Measured properties

Zr2SB (P63/mmc, Z = 2, 293 K, powder XRD) was studied experimentally, and its unit cell volume equals 130.2 Å³.
As measured, LaGe2Pt (Cmcm, Z = 4, X-ray diffraction) is found to have a unit cell volume of 330.5 Å³.
As measured, EuTiO3 (cubic perovskite, Pm-3m, 5 atoms per cell) is found to have a unit cell volume of 58.86 Å³.
As measured, SrSn2As2 (R-3m, hexagonal axes, 15 atoms per cell, diffraction) is found to have a unit cell volume of 409.1 Å³.
VO2 (rutile, P42/mnm, 6 atoms per cell, high-temperature metallic phase) was studied experimentally, and its unit cell volume equals 59.22 Å³.
Na2Ta4O11 (hexagonal, R-3c, hexagonal axes, Z = 6) was studied experimentally, and its unit cell volume equals 1224 Å³.
Cu (fcc, Fm-3m, 4 atoms per cell, not marked as room temperature, probably low temperature) was studied experimentally, and its unit cell volume equals 46.77 Å³.
PrGa (Cmcm, Z = 4) was studied experimentally, and its unit cell volume equals 212.3 Å³.
Tl2TeBr6 (P4/mnc, Z = 2, diffraction) was studied experimentally, and its unit cell volume equals 595.7 Å³.
As measured, LiOH (PH4I type (B10), P4/nmm, 6 atoms per cell) is found to have a unit cell volume of 54.57 Å³.
As measured, Sn (gray tin, diamond, Fd-3m, 8 atoms per cell, 298 K) is found to have a unit cell volume of 269.6 Å³.
As measured, Pb5(AsO4)3Cl (mimetite, P63/m, 42 atoms per cell) is found to have a unit cell volume of 683.2 Å³.
AlC3NS2Cl5 (P-1, Z = 2, 293 K, diffraction) was studied experimentally, and its unit cell volume equals 543.1 Å³.
As measured, Ba2InRuO6 (P-3m1, 30 atoms per cell, diffraction) is found to have a unit cell volume of 430.3 Å³.
KSnAsS5 (Pbam, 32 atoms per cell, 293 K, diffraction) was studied experimentally, and its unit cell volume equals 833 Å³.
C5H3NS (C2/c, Z = 16, 293 K, diffraction) was studied experimentally, and its unit cell volume equals 1820 Å³.
As measured, ThTaN3 (Pm-3m, 5 atoms per cell, diffraction) is found to have a unit cell volume of 64.96 Å³.
As measured, RbH (Fm-3m, Z = 4, powder, 300 K) is found to have a unit cell volume of 221.4 Å³.
As measured, B6P (boron carbide type, R-3m, hexagonal axes, 42 atoms per cell, 300 K, X-ray diffraction) is found to have a unit cell volume of 367.5 Å³.
As measured, LiI (rock salt, Fm-3m, Z = 4, X-ray diffraction) is found to have a unit cell volume of 222.5 Å³.
As measured, EuTe (NaCl type, Fm-3m, Z = 4, 298 K) is found to have a unit cell volume of 286.7 Å³.
Pt3Sn (Cu3Au type (L1_2), Pm-3m, 4 atoms per cell, from Sn-rich two-phase alloys, X-ray diffraction) was studied experimentally, and its unit cell volume equals 63.9 Å³.
As measured, KZrF5 (P-1, Z = 6, 293 K, diffraction) is found to have a unit cell volume of 572.9 Å³.
CeIrSi (cubic LaIrSi type, P213, 12 atoms per cell, X-ray powder diffraction) was studied experimentally, and its unit cell volume equals 249.5 Å³.